* AlB2-type tantalum diboride (space group #191): LAK density of states N(E) averaged over approximately E_F ± 0.2 eV 0.329 states/eV per atom, average electron speed at the Fermi level 9.084 10⁵ m/s
* WNb (space group #221), on the lattice of WMo: DFT-PBEsol density of states N(E) averaged over approximately E_F ± 0.2 eV 0.505 states/eV per atom, average electron speed at the Fermi level 9.376 10⁵ m/s
* Al (aluminum): DFT-r2SCAN density of states N(E) averaged over approximately E_F ± 0.2 eV 0.357 states/eV per atom, average electron speed at the Fermi level 15.30 10⁵ m/s, direction-averaged Drude plasma frequency 12.34 eV, ⟨ρλ⟩ (orientational average) 5.353 10⁻¹⁶ Ω m² [expt.: plasma energy 15.2 eV (from fit of measured dielectric function to free-electron model, optical), product of resistivity and mean free path 7.6 10⁻¹⁶ Ω m² (single crystal, by Fuchs' model, residual resistivity against thickness)]
* rocksalt indium(III) antimonide (space group #225): DFT-PBEsol density of states N(E) averaged over approximately E_F ± 0.2 eV 0.622 states/eV per atom, average electron speed at the Fermi level 10.19 10⁵ m/s, VRH shear modulus G 13.03 GPa, aggregate Young's modulus Y (VRH) 36.31 GPa, energy relative to zinc blende 84.90 meV atom⁻¹, VRH Poisson's ratio 0.393 [expt.: InSb (F-43m): shear modulus 23 GPa (isotropic average); InSb (sphalerite, F-43m): Poisson's ratio 0.27; InSb (zincblende, F-43m): Young's modulus 61.9 GPa (isotropic polycrystal average)]
* CaZn2Sb2 (space group #164): DFT (LDA) density of states N(E) averaged over approximately E_F ± 0.2 eV 0.046 states/eV per atom
* MnFePtNi (space group #65): DFT-PBEsol (remark: doubtful) density of states N(E) averaged over approximately E_F ± 0.2 eV 1.226 states/eV per atom, spin polarization around the Fermi energy -1.95 %
* bcc lithium metal, at 1 GPa: DFT-PBE density of states N(E) averaged over approximately E_F ± 0.2 eV 0.472 states/eV per atom, average electron speed at the Fermi level 8.345 10⁵ m/s, VRH shear modulus G 4.49 GPa, aggregate Young's modulus Y (VRH) 12.39 GPa, C11 18.21 GPa, C12 16.76 GPa [expt.: Li (Im-3m) at ambient pressure: shear modulus 4.22 GPa, Young's modulus 7.82 GPa (acoustic pulse-echo); Li (bcc, Im-3m) at ambient pressure: C11 13.5 GPa (298 K), C12 11.4 GPa (298 K)]
* δ-tungsten mononitride: DFT-r2SCAN density of states N(E) averaged over approximately E_F ± 0.2 eV 0.486 states/eV per atom, average electron speed at the Fermi level 7.371 10⁵ m/s
* AgCuAl2 (space group #225), on the lattice of RhCuAl2: DFT-r2SCAN density of states N(E) averaged over approximately E_F ± 0.2 eV 0.290 states/eV per atom, average electron speed at the Fermi level 8.130 10⁵ m/s
* Li3Ga2 (space group #166): revPBE density of states N(E) averaged over approximately E_F ± 0.2 eV 0.184 states/eV per atom
* rocksalt titanium monocarbide (space group #225), at 3 GPa: DFT-PBEsol density of states N(E) averaged over approximately E_F ± 0.2 eV 0.149 states/eV per atom, direction-averaged Drude plasma frequency 3.588 eV, ⟨ρλ⟩ (orientational average) 23.84 10⁻¹⁶ Ω m²
* CoNiCu2 (space group #44), +3% uniaxial strain along [001]: revTPSS density of states N(E) averaged over approximately E_F ± 0.2 eV 0.638 states/eV per atom, average electron speed at the Fermi level 3.764 10⁵ m/s, spin polarization around the Fermi energy -45.67 %, max. atomic spin moment m_s 1.720 Bohr magnetons
* 1T-palladium ditelluride, -4.5% uniaxial strain along [11-20]: WC density of states N(E) averaged over approximately E_F ± 0.2 eV 0.500 states/eV per atom, average electron speed at the Fermi level 6.966 10⁵ m/s, total energy per atom referenced to zero strain 10.14 meV atom⁻¹, uniaxial stress σ (positive in tension) -2.752 GPa
* InGaNSb (space group #160): DFT-r2SCAN density of states N(E) averaged over approximately E_F ± 0.2 eV 0.149 states/eV per atom
* HfRh3 (space group Pm-3m), (111) surface, 9.1 Å film: WC density of states N(E) averaged over approximately E_F ± 0.2 eV 1.043 states/eV per atom
* Mo (molybdenum): AM05 density of states N(E) averaged over approximately E_F ± 0.2 eV 0.615 states/eV per atom, average electron speed at the Fermi level 8.021 10⁵ m/s, direction-averaged Drude plasma frequency 8.846 eV, ⟨ρλ⟩ (orientational average) 5.875 10⁻¹⁶ Ω m² [expt.: plasma energy 7.5 eV; Mo (Im-3m): product of resistivity and mean free path 7.7 10⁻¹⁶ Ω m² (film, 295 K, by Fuchs' model, Fuchs-Sondheimer fit of resistivity against thickness)]